{"formula": "sodium strontium tin antimonide Na5SrSnSb", "sg": "No. 160", "xc": "r2SCAN", "atomic volume [Å³/atom]": 28.9}
{"formula": "6H-silicon carbide", "xc": "Tersoff (force field)", "atomic volume [Å³/atom]": 10.1, "experiment": "volume = 10.36 Å³/atom (6-layer polytype, diffraction)"}
{"formula": "K-Mg-In compound K2MgIn6", "sg": "No. 164", "xc": "r2SCAN", "atomic volume [Å³/atom]": 29.4}
{"formula": "Co-Ni-Be compound Co2NiBe5", "sg": "No. 123", "xc": "PBEsol", "atomic volume [Å³/atom]": 8.3}
{"formula": "calcium carbonate", "sg": "No. 182", "xc": "r2SCAN", "atomic volume [Å³/atom]": 12.4, "experiment": "CaCO3 (R-3c): volume = 12.27 Å³/atom (diffraction)"}
{"formula": "scandium yttrium lutetium oxide ScYLu2O6", "sg": "No. 155", "case": "pressure: 4.5 GPa", "xc": "PBEsol", "atomic volume [Å³/atom]": 12.8}
{"formula": "zinc blende beryllium sulfide", "xc": "r2SCAN", "atomic volume [Å³/atom]": 14.5}
{"formula": "mercury tantalum oxide HgTaO3", "sg": "No. 12", "xc": "HSE06", "atomic volume [Å³/atom]": 18.2}
{"formula": "rubidium silver palladium bromide Rb2AgPdBr6", "sg": "No. 139", "xc": "HSEsol", "atomic volume [Å³/atom]": 29.3}
{"formula": "Ca2SnGeTe4", "sg": "Cmc21", "xc": "r2SCAN", "atomic volume [Å³/atom]": 32.1}
{"formula": "Li1 Ni1 O6 Si2", "sg": "No. 15", "xc": "r2SCAN+U", "atomic volume [Å³/atom]": 9.9}
{"formula": "Sr-Pt-Cd compound Sr2Pt2Cd", "sg": "No. 71", "xc": "r2SCAN", "atomic volume [Å³/atom]": 24.9, "experiment": "volume = 24.86 Å³/atom (293 K, diffraction)"}